Pb4Te2SeS (space group P2/m) by HSE06 → calculated minimum direct band gap 0.91 eV, calculated E_gap with SO coupling 0.19 eV, calculated lowest direct energy gap with spin–orbit effects 0.19 eV
CrCoO4 (space group #63), 300 K by r2SCAN+U → κL along a in a single 100 nm grain 7.3 W/m-K, b-axis lattice thermal conductivity of a single 100 nm grain 4.8 W/m-K, lattice thermal conductivity along the c axis within a single 100 nm grain 5.4 W/m-K
V2MnO5 (space group #63) by r2SCAN+U+rVV10 → net magnetization 0.00 Bohr magnetons per atom
Ga6Ca5O14 (space group #36), Si replacing Ga, 8b site (0.14, 0.15, 0.74) by r2SCAN with HSE06 band edges (remark: further charges may be stable) → number of singly occupied orbitals in the +1 charge state 0.00, number of singly occupied orbitals in the 0 charge state 1
Cu2BaGeSe4 (space group #152) by r2SCAN+rVV10 shifted to the HSE06 gap → calculated absorption onset relative to the band gap 0.04 eV, direct absorption onset at α = 10 μm⁻¹ 2.38 eV, optical absorption coefficient for vertical transitions at a wavelength of 589 nm 4.5 per μm, maximum theoretical PV efficiency for a 0.5-micrometer-thick absorber (direct absorption only) 27.3 %
SrRaSi (space group #62) by r2SCAN → E_hull 0.0 meV atom⁻¹, cohesive energy 3.04 eV/atom, density 4.99 g/cm3, formation enthalpy with spin-orbit coupling -0.399 eV/atom
Au5RhCa6 (space group #71) by r2SCAN → unscreened free-carrier plasma energy ħω_p 5.59 eV, smallest principal value of unscreened ħω_p 5.48 eV, lowest plasmon energy 10.77 eV, localised surface plasmon Q factor (−ε1/ε2) for 633 nm light 1.0, solar absorptance of an opaque sample 32 %, luminous transmittance T_lum for a 10 nm thin film 47 %
Mn6BaO12 (space group #12) by r2SCAN+U shifted to the HSE06 gap → calculated absorption onset relative to the band gap 0.06 eV, direct absorption onset at α = 10 μm⁻¹ 2.37 eV, optical absorption coefficient for vertical transitions at a wavelength of 589 nm 2.9 per μm, maximum theoretical PV efficiency for a 0.5-micrometer-thick absorber (direct absorption only) 20.5 %
Nb4TaTi3 (space group #71) by r2SCAN → average QTAIM atomic volume of Ti 12.7 Å³, average QTAIM atomic volume of Ta 23.9 Å³, average QTAIM atomic volume of Nb 19.9 Å³
PtHf2P (space group #11) by r2SCAN → imaginary dielectric function ε2 (interband only) at 0.5 eV 33, imaginary dielectric function ε2 (interband only) at 0.75 eV 39, imaginary dielectric function ε2 (interband only) at 1 eV 31, imaginary dielectric function ε2 (interband only) at 1.25 eV 29, imaginary dielectric function ε2 (interband only) at 1.5 eV 21, imaginary dielectric function ε2 (interband only) at 2 eV 14
In2RhSc (space group #63) by r2SCAN → imaginary dielectric function ε2 (interband only) at 3 eV 15, imaginary dielectric function ε2 (interband only) at 5 eV 7.2
VOF3 (space group #1) by r2SCAN+rVV10 → mean atomic volume 12.1 Å3/atom; vs observed: VOF3 (P21/c): volume 13.02 Å³/atom (183 K, diffraction)
NiBaGe (space group #12) by r2SCAN → reflectivity for light of wavelength 450 nm 38 %, reflectivity for light of wavelength 550 nm 38 %, reflectivity for light of wavelength 633 nm 45 %, reflectivity for light of wavelength 650 nm 46 %
TlZnLa (space group #194) by r2SCAN → bulk modulus of elasticity 57 GPa
Cr5Se8 (space group #164) by r2SCAN → net magnetization 0.62 Bohr magnetons per atom
Pt2YGe3 (space group #12) by r2SCAN → mean imaginary part of the interband dielectric function from 800 to 2500 nm 36
Cu2Au3Ge (space group Cmmm), on the lattice of Cu2Au3Sn by BEEF-vdW → DOS within ~0.2 eV of EF 0.329 states/eV per atom
Y6SbAs2S3 (space group C2/m) by r2SCAN → C11 186 GPa, C12 30.4 GPa, C13 32.1 GPa, C22 152 GPa, C23 68.8 GPa, C33 149 GPa
Ni2PdFe2 (space group #127) by EAM (force field) → compression modulus 156 GPa
Nb6Cd3O11 (space group #164) by r2SCAN+rVV10 → compression modulus 190 GPa
C5H8N6OS2 (space group #2) by r2SCAN + SOC → bandgap (r2SCAN, SOC included) 2.28 eV
AuScOSe (space group #67) by HSE06 → enthalpy of formation -1.84 eV/atom
3R-AlCuO2, p-type transport by r2SCAN + SOC → Seebeck coefficient S at T = 300 K and doping concentration 1e+18 cm⁻³ 833 uV/K, Seebeck coefficient S at T = 300 K and doping concentration 1e+19 cm⁻³ 634 uV/K, Seebeck coefficient S at T = 300 K and doping concentration 1e+20 cm⁻³ 436 uV/K, Seebeck coefficient S at T = 300 K and doping concentration 1e+21 cm⁻³ 238 uV/K
AlLa2Sb4 (space group #115), (100) surface plane, terminated by a half layer of LaSb2 over LaAlSb2 by r2SCAN+rVV10 → work function Φ 4.21 eV
Cr2Ag2O7 (space group #2) by r2SCAN → density-of-states mass of conduction electrons 6.1 m_e, CB effective density of states at 300 K 3.7e+20 per cm³, energy distance from the lowest conduction band to the next 0.03 eV, mh 5.4 m_e, density of states effective mass of holes 6.5 m_e, hole effective density of states (Nv) at 300 K 4.2e+20 per cm³
ZrCuSiAs-type LaZnAsO (space group P4/nmm), at 300 K by r2SCAN → 50% thermal conductivity accumulation frequency 61 cm⁻¹, 90% thermal conductivity accumulation frequency 327 cm⁻¹
Na3OsO6H2 (space group #11) by r2SCAN → magnitude of the spin contribution to the osmium magnetic moment in the presence of SOC 0.35 μ_B
AuGaO2 (space group R-3m), electrons by r2SCAN + SOC (remark: The undoped crystal's own electrons and holes change the coefficient by 10 μV/K or more up to 10¹⁸ per cm³ at 300 K, up to 10¹⁹ at 600 K and up to 10²⁰ at 900 K, and the second set's often at heavier doping and lower temperature too. Those values, of which some even have their sign reversed, hang on the gap, and on giving electrons and holes the same relaxation time. r2SCAN usually makes a gap too narrow. HSE06 gives these bands a gap of 0.94 eV) → maximum PF/τ at 300 K 2.9 ×10¹⁰ W/(m K² s), maximum PF/τ at 600 K 7.6 ×10¹⁰ W/(m K² s), maximum PF/τ at 900 K 13 ×10¹⁰ W/(m K² s)
Cs2Hg3I8·H2O (space group #8) by r2SCAN shifted to the HSE06 gap + SOC → calculated absorption onset relative to the band gap 0.10 eV, direct absorption onset at α = 10 μm⁻¹ 2.98 eV, optical absorption coefficient for vertical transitions at a wavelength of 589 nm 0.00 per μm, maximum theoretical PV efficiency for a 0.5-micrometer-thick absorber (direct absorption only) 14.8 %
FeSbO4 (space group #65) by HSE06 → maximum absolute site-projected moment within Fe spheres 4.08 μ_B
Ca2SrO3 (space group #164), Li replacing Ca, at the defect's most favorable μ limit by r2SCAN with HSE06 band edges (remark: further charges may be stable) → formation energy ΔEf with the Fermi level at the center of the bandgap 0.16 eV
MgN2H6Br2 (space group #62) by r2SCAN+rVV10 and r2SCAN → strongest IR peak position 1283 cm⁻¹, intensity of the strongest IR band 361 km/mol, total IR intensity 3053 km/mol, max. polar LO freq. 3521 cm⁻¹